{"formula": "tetragonal EuSi2", "sg": "I41/amd", "xc": "PBEsol", "phonon-limited resistivity at 300 K [μΩ cm]": 37.0, "observed": "EuSi2 (I41/amd): resistivity 37 μΩ cm (film, 56 nm, in the basal plane, 295 K, four-terminal measurement)"}
{"formula": "rhombohedral Ba4Bi3CdO12", "sg": "R-3c", "xc": "r2SCAN", "net magnetic moment [μB/atom]": 0.00}
{"formula": "BiOCl (001)/Ba3TiS5 (001) heterojunction", "xc": "r²SCAN+rVV10 with HSE06 band edges", "valence offset (film less substrate) [eV]": -2.05, "conduction offset (film less substrate) [eV]": -0.890}
{"formula": "orthorhombic Rb5PSe4Cl2", "sg": "Amm2", "xc": "r²SCAN+rVV10 shifted to the HSE06 gap", "refractive index at long wavelengths": 1.82, "electronic permittivity": 3.33, "refractive index at 589 nm": 1.88, "birefringence at long wavelengths": 0.003, "birefringence at 589 nm": 0.001, "Abbe number": 18}
{"formula": "orthorhombic Sr4AgSn3", "sg": "Pmm2", "xc": "r2SCAN", "remark": "metallic, and in good metals electrons carry most of the heat", "bulk over shear modulus": 1.79, "longitudinal sound speed [km/s]": 3.43, "transverse sound speed [km/s]": 1.94, "mean sound speed [km/s]": 2.15, "Debye temperature [K]": 197, "minimum lattice thermal conductivity [W/(m K)]": 0.38}
{"formula": "hexagonal Y3AgSiS7", "sg": "P63", "xc": "HSE06", "theoretical band gap [eV]": 2.78}
{"formula": "monoclinic CH4N2S", "sg": "P21/c", "xc": "r²SCAN+D3(BJ)", "volume [Å³/atom]": 11.5, "observed": "volume 11.88 Å³/atom (diffraction)"}
{"formula": "tetragonal TlCu2MnS4", "sg": "I-42m", "xc": "r2SCAN", "states at the Fermi level per eV per atom of its element (Tl 6s)": 0.015, "states at the Fermi level per eV per atom of its element (Tl 6p)": 0.037, "states at the Fermi level per eV per atom of its element (Cu 3d)": 0.48, "states at the Fermi level per eV per atom of its element (Mn 3d)": 0.33, "states at the Fermi level per eV per atom of its element (S 3p)": 0.36}
{"formula": "La2MgVO6", "sg": "P21/c", "xc": "r²SCAN+U", "rms displacement at 298 K (V, a) [Å]": 0.059, "rms displacement at 298 K (V, b) [Å]": 0.060, "rms displacement at 298 K (V, c) [Å]": 0.060, "rms displacement at 298 K (O, a) [Å]": 0.081, "rms displacement at 298 K (O, b) [Å]": 0.087, "rms displacement at 298 K (O, c) [Å]": 0.080}
{"formula": "Y3Ni2Zn", "sg": "P4/mmm", "xc": "r2SCAN", "width of hyperbolic range [eV]": 0.00, "mean interband ε2 from 800 to 2500 nm": 31}
{"formula": "rhombohedral Zn3BeS4", "sg": "R3m", "case": "temperature: 300 K", "xc": "r2SCAN", "frequency below which heat is carried (50%) [cm-1]": 55, "frequency below which heat is carried (90%) [cm-1]": 126}
{"formula": "hexagonal Lu2NS", "sg": "P63/mmc", "xc": "r2SCAN", "permittivity at 633 nm (ε1)": 7.0, "permittivity at 633 nm (ε2)": 7.3}
{"formula": "amorphous Ti40Al35C25", "xc": "r2SCAN", "remark": "a learned potential made the glass", "density [g/cm³]": 3.78}
{"formula": "Ga2Se2Te", "sg": "C2/m", "xc": "BEEF-vdW", "volume [Å³/atom]": 26.3, "observed": "Ga2Se2Te (I41md): volume 28.26 Å³/atom (diffraction)"}
{"formula": "La2Ni2Ga", "sg": "C2/c", "xc": "r2SCAN", "formation energy [eV/atom]": -0.46}
{"formula": "cubic CaF2", "sg": "Fm-3m", "case": "Cu_i migration, fluorite-type, q = +1", "xc": "r2SCAN", "migration barrier (in all three dimensions) [eV]": 1.43}
{"formula": "cubic Au2AgPb", "sg": "Fm-3m", "case": "(111) surface", "xc": "r²SCAN+rVV10", "surface energy [J/m2]": 0.79}
{"formula": "monoclinic Cs4NaInSn3", "sg": "Cc", "xc": "r2SCAN", "density [g/cm³]": 4.04, "energy above competing phases [meV/atom]": -14, "cohesive energy [eV/atom]": 2.12}
{"formula": "trigonal Cu2Be2O5", "sg": "P-3m1", "xc": "r2SCAN", "net magnetic moment [μB/atom]": 0.00}
{"formula": "tetragonal K2Ba2BiSb", "sg": "P-4m2", "case": "-2.25% isotropic strain within the (100) plane", "xc": "CHGNet 0.3.0+D3(BJ) (machine-learned potential)", "volume [Å³/atom]": 45.5}
{"formula": "cubic YScRu2", "sg": "Fm-3m", "xc": "r2SCAN", "colour CIELAB (L*)": 72, "colour CIELAB (a*)": -6, "colour CIELAB (b*)": 6, "colour CIELAB (C*)": 9}
{"formula": "trigonal NiSnBr6", "sg": "P-31c", "xc": "r²SCAN+U+rVV10", "net magnetic moment [μB/atom]": 0.00}
{"formula": "Mo13Si2", "sg": "Pnnm", "case": "no spin", "xc": "r2SCAN", "formation energy [eV/atom]": -0.04}
{"formula": "hexagonal Ti3SnB", "sg": "P63/mmc", "xc": "r2SCAN", "volume [Å³/atom]": 15.6}
{"formula": "matlockite-type BaClF", "xc": "PBEsol", "lattice constant a [Å]": 4.344, "lattice constant c [Å]": 7.165, "observed": "a = 4.394 Å (PbFCl type)"}
{"formula": "tetragonal Tl2VCl5F", "sg": "I4mm", "xc": "r²SCAN+U+rVV10 shifted to the HSE06 gap", "refractive index at long wavelengths": 2.10, "electronic permittivity": 4.40, "refractive index at 589 nm": 2.24, "birefringence at long wavelengths": 0.053, "birefringence at 589 nm": 0.100, "onset of direct absorption at 1 per μm [eV]": 2.39}
{"formula": "hexagonal CaNiAl9", "sg": "P63/mmc", "xc": "r2SCAN", "plasma energy [eV]": 4.7, "root mean square Fermi speed [×10⁶ m/s]": 0.73, "states of both spins at Fermi level [per eV per atom]": 0.28, "electron phonon coupling lambda": 0.34, "transport electron phonon coupling": 0.34, "phonon energy below which half of the transport coupling lies [meV]": 21}
{"formula": "monoclinic Ba3CuAg", "sg": "C2/m", "xc": "r²SCAN+rVV10", "barrier to sliding [meV/Å²]": 5.52, "barrier to sliding, at the harder gap if there are two [meV/Å²]": 5.52}
{"formula": "rhombohedral Al4BAs5", "sg": "R3m", "xc": "r²SCAN+rVV10", "mean electron effective mass [m_e]": 0.12}
{"formula": "trigonal VZrS2Se2", "sg": "P-3m1", "xc": "rev-vdW-DF2", "density of states within about 0.2 eV of the Fermi level [states/eV per atom]": 0.345, "spin polarisation near the Fermi level [%]": 52.26, "largest spin moment on one atom [μB]": 1.093}
{"formula": "Ba8RhPd3", "sg": "C222", "xc": "r2SCAN", "elastic constant (C11) [GPa]": 25.1, "elastic constant (C12) [GPa]": 8.9, "elastic constant (C13) [GPa]": 10.7, "elastic constant (C22) [GPa]": 21.3, "elastic constant (C23) [GPa]": 9.3, "elastic constant (C33) [GPa]": 31.7}
{"formula": "orthorhombic LaSn2", "sg": "Cmmm", "case": "(131) surface", "xc": "r²SCAN+rVV10", "surface energy [J/m2]": 0.87}